crystal, space group, case, lab value, theory, remark, result
HfSc2BaO6, "P4/mmm, #123", -, -, DFT (PBE), doubtful, hole mass (harmonic mean over directions) 1.068 m_e
CoBa2Si2O7, "C2/c, #15", -, -, PBE+U, -, density 4.51 g/cm³
Ca3Pd, Cmcm, -, -, DFT (r2SCAN), -, energy of formation -0.42 eV per atom
copper indium phosphorus selenide, "P-31c, #163", -, -, DFT (r2SCAN), -, net moment 0.00 μB per atom
InAlN2, R-3m, -, -, PET-OMAD-S (machine-learned potential), -, volume 10.4 Å³ per atom
Co3ZrB2, "P6/mmm, #191", -, -, DFT (r2SCAN), -, density 7.90 g/cm³; energy above competing phases 57 meV/atom; cohesive energy 5.85 eV/atom; states at Fermi level 0.45 per eV per atom
Zn5Sr, "P6/mmm, #191", at the lattice parameters of LaZn5, -, DFT (PBE), -, density of states within about 0.2 eV of the Fermi level 0.357 states/eV per atom
gadolinium aluminium borate, "R32, #155", -, volume = 9.06 Å³/atom (diffraction), DFT (PBE), -, volume 9.3 Å³ per atom
VCuK2Se4, "Fddd, #70", -, -, DFT (r2SCAN), -, electronic permittivity by r2SCAN 5.73
Cs2NaMnO4, P21/m, -, -, r²SCAN+U, -, energy of formation -1.82 eV per atom
SrHgC2O6, "P2_1/c, #14", -, -, DD-r²SCANH with spin-orbit coupling, -, calculated band gap 6.71 eV
OsGdC2, "Amm2, #38", -, -, r²SCAN+rVV10, -, density 11.05 g/cm³; energy above competing phases 178 meV/atom; cohesive energy 7.20 eV/atom; states at Fermi level 0.46 per eV per atom
Ti5HfBa6O18, "Amm2, #38", -, -, r²SCAN+rVV10, -, volume 13.2 Å³ per atom
Tl2NiO4, "Pnma, #62", -, -, PBE+U, -, lattice constant a 6.651 Å; lattice constant b 5.784 Å; lattice constant c 11.14 Å
Fe2Co2Cs3O8, "P2, #3", -, -, r²SCAN+U, -, energy of formation -1.51 eV per atom
hexavanadium tridecaoxide, "C2/m, #12", -, density = 3.92 g/cm³, DFT (r2SCAN), -, density 3.95 g/cm³; energy above competing phases -18 meV/atom; cohesive energy 6.01 eV/atom; states at Fermi level 0.23 per eV per atom
Ca5Sb3H, "P6_3/mcm, #193", ISPIN = 1, -, hybrid DFT (HSE06), -, calculated band gap 0.49 eV
C15 Mo2Zr, -, "(001) plane strained biaxially by +2.4%, remaining dimensions unchanged", -, EAM (force field), -, "energy relative to the unstrained cell 32.79 meV/atom; mean in-plane stress, positive in tension 11.54 GPa"
Ti3O4F4, "P-4m2, #115", -, -, DFT (r2SCAN), -, calculated band gap 2.13 eV
VKO2F2, "P2_1/m, #11", -, -, hybrid DFT (HSE06), -, calculated least direct gap 3.92 eV
fcc gold, -, under 4 GPa pressure, Au (Fm-3m) at ambient pressure: electron–phonon coupling constant = 0.13 (femtosecond pump-probe reflectivity), DFT (PBEsol), -, electron-phonon coupling constant λ 0.150; electrons' mean free path at 300 K 40.18 nm
VAg2KO4, "I-42m, #121", -, -, "a learned potential, harmonic, on a structure that the potential relaxed and DFT didn't", -, "lowest optical phonon at Γ (negative if imaginary) by a learned potential 26 cm⁻¹; highest phonon at Γ without the LO shift by a learned potential 800 cm⁻¹; lowest phonon among the waves that double the cell (negative if imaginary) by a learned potential 10 cm⁻¹; most imaginary phonon (negative, or 0 if there is none) by a learned potential 0 cm⁻¹; top of the phonon spectrum by a learned potential 853 cm⁻¹; mean phonon frequency by a learned potential 282 cm⁻¹"
BiEu2KO, "P4/mmm, #123", -, -, DFT (r2SCAN), -, net moment 2.80 μB per atom
AlBiBaS4, "P2_1/c, #14", -, -, r²SCAN+rVV10, -, density 4.59 g/cm³; energy above competing phases 47 meV/atom; cohesive energy 4.34 eV/atom
Ga2InAsSb2, "Cm, #8", +0.8% [100] uniaxial strain, -, DFT (PBEsol), -, longest distance from Sb to its first shell of neighbours 2.822 Å; mean transverse strain -0.181 %
(01-11)-oriented GaBaGeH surface, "P3m1, #156", -, -, r²SCAN+rVV10, may be polar, surface energy 1.01 J/m²
GaAl2PSb2, Cm, -, -, DFT (PBEsol), -, mean distance from the Sb site to its 4 nearest neighbours 2.645 Å
AlSiAsSe, "P-3m1, #164", -, -, HSE06+D3, -, calculated band gap 0.80 eV
Co2MoP3, "P-6m2, #187", -, -, DFT (r2SCAN), -, energy of formation -0.56 eV per atom
Hf2GeO6, "C2/c, #15", -, -, DFT (r2SCAN), -, calculated least direct gap 4.58 eV
cupric sulfate, "P4/n, #85", -, "CuSO4 (Pnma): ordered moment = 0.83 μB (for Cu, 4.2 K)", DFT (r2SCAN), -, largest atomic moment 0.70 μB; magnetisation 0.00 T; lead of parallel spins over the best other order -9 meV per magnetic atom
ThHfSi2O8, "I-4m2, #119", -, -, LAK, -, energy of formation -3.57 eV per atom